r²SCAN gives L12 Pt3Zn (Pm-3m) an electrical resistivity at 300 K of 15.0 μΩ cm.
r²SCAN gives TiPtSiGe (Pmn21) a computed bandgap of 0.00 eV.
r2SCAN+U predicts that Mn2V3O5 (#71) has a D_calc of 5.45 g/cc.
GGA-PBEsol predicts that colquiriite-type LiCaCrF6 (FM state) has a max. atomic spin moment ms of 2.796 μ_B.
r²SCAN gives antiperovskite La3PbC an E_form of -0.58 eV/atom.
GGA-PBE gives InAl3N4 (#156) a V/N of 12.0 Å³ per atom.
r²SCAN gives TiSiC2 (#156) (uniaxial strain ∥ [11-20]: +2.25%) an E(ε) − E(0) of 4.721 meV/atom and a uniaxial stress (+ tensile, − compressive) of 5.767 GPa.
r²SCAN predicts that Mn4Fe11Ga5 (#87) has a D_calc of 7.60 g/cc, a signed distance to the hull of all other phases (positive above) of 81 meV/atom, an atomization energy per atom of 3.97 eV/atom and a density of states at the Fermi energy of 0.90 per eV per atom.
r2SCAN+rVV10 gives an isolated sheet of Ge2Sb2Se5 (#164) (1-layer) a cleavage energy Ecl of 0.30 J m-2.
r2SCAN+rVV10 gives ZrSeS (#156) a magnetization M of 0.00 Bohr magnetons per atom.
r²SCAN predicts that CsLiMnTe2 (#119) has a magnetization M of 0.00 Bohr magnetons per atom.
LDA+U predicts that wurtzite zinc oxide has a computed bandgap of 1.21 eV. When it is measured, the band gap is 3.3 eV (adamantine, 300 K).
GGA-PBEsol gives w-indium nitride (uniaxial strain ∥ [11-20]: +1.2%) a shear sound speed (polycrystalline) of 2.801 km s⁻¹ and a Debye temperature derived from elastic moduli of 374.9 K. Measurements on unstrained InN (P63mc) find a Debye temperature of 674 K (300 K).
HSE predicts that MgZnSi (#216) has a D_calc of 3.45 g/cc and a signed distance to the hull of all other phases (positive above) of 70 meV/atom.
r²SCAN gives Na2NbSbO6 (#74) a V/N of 13.9 Å³ per atom.
GGA-PBE predicts that BaGd2ZnS5 (#140) has a computed bandgap of 1.04 eV.
r²SCAN gives the (110) surface plane of Fe2VAl (#225) (remark: on (110), with the saddle 0.20 eV below the gas) a ΔE‡_diss from H2(g) (r²SCAN) of 0.00 eV.
rSCAN predicts that rock-salt silicon carbide (#225) (remark: doubtful: it includes the strain energy of another functional's geometry) has an energy difference ΔE with respect to the wurtzite phase of 819.2 meV/atom.
HSE predicts that rock-salt magnesium selenide has a computed bandgap of 2.67 eV. When MgSe (zinc blende, F-43m) is measured, the band gap is 4.05 eV (300 K).
HSE gives NaBi(CO3)2 (Pmc21) an ε_inf of 3.21, a wavenumber of the lowest optical phonon at the Γ point of -95 cm⁻¹ and a highest zone-centre vibrational frequency including the LO shift of 1601 cm⁻¹.
GGA-PBEsol gives α-hafnium (at p = 3 GPa) a V/N of 21.0 Å³ per atom. In experiments on Hf (P63/mmc) at ambient pressure, the volume is 22.38 Å³/atom (diffraction).
GGA-PBEsol gives the (11-20) surface plane of zinc germanium arsenide (#160) (6.0 Å slab) a specific surface energy of 0.63 J m-2.
r²SCAN predicts that Rb2NaIrBr6 (Fm-3m) (no spin) has a D_calc of 4.64 g/cc and an atomization energy per atom of 3.07 eV/atom.
PBEsol+DMFT at 600 K with U = 4.8 eV predicts that KVCl3 (P63/mmc) (u: 4.8, double counting: following, kelvin: 600) has a minimum of the magnetic-ion character at the VBM and at the CBM (DMFT, 0 if gapless or if the gap is set by a wide band) of 87 %.